First-principles data

## Ho2AlGe2 (Immm)
PBEsol, quasi-harmonic to first order, at constant pressure, with the electrons' part, if any results
heat capacity at constant pressure at 300 K by PBEsol: 122.5 J/(mol K)

## ordered K$_{0.5}$Na$_{0.5}$AlSi$_3$O$_8$ (Cm)
a learned potential, harmonic, on a structure that the potential relaxed and DFT didn't results
ratio of the lowest phonon gap's upper edge to its lower (1 if there is no gap) by a learned potential: 1.2
zero-point energy by a learned potential: 96.2 meV per atom
vibrational entropy at 298 K by a learned potential: 211 J/(mol K)

## AlB2-type YB$_2$
DFT-PBEsol results
mean linear thermal expansion coefficient at 300 K: 5.873 10⁻⁶/K
mean Grüneisen parameter at 300 K: 1.198
heat capacity at constant pressure at 300 K: 54.69 J/(mol K)
entropy at 298.15 K: 45.69 J/(mol K)
lab value: linear thermal expansion coefficient 9.4 10⁻⁶/K (in the basal plane, 300 to 900 K)

## NbF$_5$ (C2/c)
r2SCAN+rVV10, harmonic results
ratio of the lowest phonon gap's upper edge to its lower (1 if there is no gap) by r2SCAN: 1.37
zero-point energy by r2SCAN: 56.9 meV per atom
vibrational entropy at 298 K by r2SCAN: 154.8 J/(mol K)
harmonic heat capacity at 298 K by r2SCAN: 120.6 J/(mol K)
lab value: NbF5 (C2/m): heat capacity 32.2 cal/(mol K) (298 K); NbF5 (monoclinic, C2/m): standard entropy 160 J/(mol K) (298 K)

## NbMo (Pm-3m)
DFT (LDA) results
mean linear thermal expansion coefficient at 300 K: 5.233 10⁻⁶/K
mean Grüneisen parameter at 300 K: 1.567
heat capacity at constant pressure at 300 K: 47.42 J/(mol K)
entropy at 298.15 K: 57.36 J/(mol K)

## C (Fd-3m), at 4 GPa
PET-OMAD-S (machine-learned potential) results
mean linear thermal expansion coefficient at 300 K: 1.280 10⁻⁶/K
mean Grüneisen parameter at 300 K: 0.882
heat capacity at constant pressure at 300 K: 6.425 J/(mol K)
entropy at 298.15 K: 2.466 J/(mol K)
lab value: C (diamond, Fd-3m) at ambient pressure: linear thermal expansion coefficient 1 10⁻⁶/K (300 K, type IIa), Grüneisen parameter 1.1 (derived from expansion, compressibility and heat capacity), heat capacity 6.113 J/(mol K) (298 K), standard entropy 0.568 cal/(mol K) (298 K)

## TaIrCo$_2$ (P4/mmm)
PET-OMAD-S (machine-learned potential) results
lowest optical phonon at the zone centre (negative if imaginary): 127.0 cm⁻¹
mean linear thermal expansion coefficient at 300 K: 5.999 10⁻⁶/K
mean Grüneisen parameter at 300 K: 1.651
heat capacity at constant pressure at 300 K: 94.16 J/(mol K)
entropy at 298.15 K: 121.36 J/(mol K)

## ThRhP (I4$_1$md)
PBEsol, harmonic results
ratio of the lowest phonon gap's upper edge to its lower (1 if there is no gap) by PBEsol: 1.66
zero-point energy by PBEsol: 30.4 meV per atom
vibrational entropy at 298 K by PBEsol: 110.4 J/(mol K)

## TeO2 (P-421m)
r2SCAN+rVV10, harmonic, at constant volume results
harmonic heat capacity at 298 K by r2SCAN: 58.8 J/(mol K)
lab value: TeO2 (tetragonal, P41212): heat capacity 64.06 J/(mol K) (298 K)

## Sc$_2$Ni$_4$PbSn (P4/mmm)
PBEsol, quasi-harmonic to first order, at constant pressure results
heat capacity at constant pressure at 300 K by PBEsol: 200.0 J/(mol K)

## CsTa2O5H (#109)
a learned potential, harmonic, at constant volume, on a structure that the potential relaxed and DFT didn't results
harmonic heat capacity at 298 K by a learned potential: 162.0 J/(mol K)

## Hf$_2$NCl$_2$ (P$\bar{3}$m1)
a learned potential, harmonic, at constant volume, on a structure that the potential relaxed and DFT didn't results
harmonic heat capacity at 298 K by a learned potential: 108.0 J/(mol K)

## BaAu$_2$Si$_2$ (I4/mmm), element: Au
PBEsol, harmonic, at constant volume results
harmonic heat capacity at 298 K by PBEsol: 118.0 J/(mol K)

## ordered Al$_{0.25}$In$_{0.75}$P (P$\bar{4}$3m)
DFT-PBEsol results
mean linear thermal expansion coefficient at 300 K: 4.073 10⁻⁶/K
mean Grüneisen parameter at 300 K: 0.573
heat capacity at constant pressure at 300 K: 44.36 J/(mol K)
entropy at 298.15 K: 58.84 J/(mol K)

## VCoB$_3$ (Cmcm)
a learned potential, quasi-harmonic to first order, at constant pressure, on a structure that the potential relaxed and DFT didn't results
heat capacity at constant pressure at 300 K by a learned potential: 80.5 J/(mol K)

## La4PSe3 (Pm-3m)
PET-OMAD-S (machine-learned potential) results
mean linear thermal expansion coefficient at 300 K: 11.42 10⁻⁶/K
mean Grüneisen parameter at 300 K: 1.754
heat capacity at constant pressure at 300 K: 196.32 J/(mol K)
entropy at 298.15 K: 320.48 J/(mol K)

## half-Heusler LuPdSb (F-43m)
DFT-PBEsol results
lowest optical phonon at the zone centre (negative if imaginary): 142.3 cm⁻¹
mean linear thermal expansion coefficient at 300 K: 10.03 10⁻⁶/K
mean Grüneisen parameter at 300 K: 1.739
heat capacity at constant pressure at 300 K: 73.56 J/(mol K)
entropy at 298.15 K: 117.78 J/(mol K)

## α-Mg
DFT-PBEsol results
lowest optical phonon at the zone centre (negative if imaginary): 126.4 cm⁻¹
mean linear thermal expansion coefficient at 300 K: 23.32 10⁻⁶/K
thermal expansion coefficient across the c axis at 300 K: 20.69 10⁻⁶/K
mean Grüneisen parameter at 300 K: 1.516
heat capacity at constant pressure at 300 K: 24.51 J/(mol K)
entropy at 298.15 K: 31.52 J/(mol K)
lab value: linear thermal expansion coefficient 27.1 10⁻⁶/K (hcp, 293 to 473 K), linear thermal expansion coefficient 25 10⁻⁶/K (single crystal, in the basal plane), Grüneisen parameter 1.46 (at normal volume (V/V0 = 1)), heat capacity 24.72 J/(mol K) (298 K), standard entropy 32.7 J/(mol K) (298.15 K, evaluated compilation)

## ordered HfSi$_{0.25}$Ge$_{0.75}$S (I$\bar{4}$2m)
DFT-PBEsol results
mean linear thermal expansion coefficient at 300 K: 8.652 10⁻⁶/K
mean Grüneisen parameter at 300 K: 1.615
heat capacity at constant pressure at 300 K: 69.06 J/(mol K)
entropy at 298.15 K: 85.14 J/(mol K)

## La$_3$Rh$_4$Ge$_{16}$ (I4/mmm)
r2SCAN, harmonic results
ratio of the lowest phonon gap's upper edge to its lower (1 if there is no gap) by r2SCAN: 1
zero-point energy by r2SCAN: 26.3 meV per atom
vibrational entropy at 298 K by r2SCAN: 897 J/(mol K)

## rocksalt SrSe (Fm$\bar{3}$m)
DFT-PBE results
mean linear thermal expansion coefficient at 300 K: 15.62 10⁻⁶/K
mean Grüneisen parameter at 300 K: 1.494
heat capacity at constant pressure at 300 K: 49.64 J/(mol K)
entropy at 298.15 K: 83.44 J/(mol K)

## cristobalite-type BPO$_4$ (I$\bar{4}$)
PET-OMAD-S (machine-learned potential) results
lowest optical phonon at the zone centre (negative if imaginary): 223.1 cm⁻¹
mean linear thermal expansion coefficient at 300 K: 3.539 10⁻⁶/K
thermal expansion coefficient across the c axis at 300 K: 5.604 10⁻⁶/K
thermal expansion coefficient along the c axis at 300 K: -0.589 10⁻⁶/K
mean Grüneisen parameter at 300 K: 0.264
heat capacity at constant pressure at 300 K: 80.16 J/(mol K)
lab value: linear thermal expansion coefficient 9 10⁻⁶/K (298 to 1273 K), linear thermal expansion coefficient 12.9 10⁻⁶/K (powder, in the basal plane, 298 to 1173 K, high-temperature X-ray diffraction), linear thermal expansion coefficient 2.1 10⁻⁶/K (low-cristobalite type, along c, 298 to 1173 K, powder XRD)

## Cs2NaInF6 (Fm-3m)
DFT-PBEsol results
lowest optical phonon at the zone centre (negative if imaginary): 70.66 cm⁻¹
mean linear thermal expansion coefficient at 300 K: 30.51 10⁻⁶/K
mean Grüneisen parameter at 300 K: 1.638
heat capacity at constant pressure at 300 K: 238.2 J/(mol K)
entropy at 298.15 K: 338.0 J/(mol K)

## K$_4$CdP$_2$ (R$\bar{3}$m), element: K
PBEsol, harmonic results
ratio of the lowest phonon gap's upper edge to its lower (1 if there is no gap) by PBEsol: 1.65
zero-point energy by PBEsol: 22.8 meV per atom
vibrational entropy at 298 K by PBEsol: 298.2 J/(mol K)
harmonic heat capacity at 298 K by PBEsol: 168.0 J/(mol K)
mean frequency of K's vibrations by PBEsol: 98 cm⁻¹
root-mean-square displacement of K along one axis at 298 K by PBEsol: 0.180 Å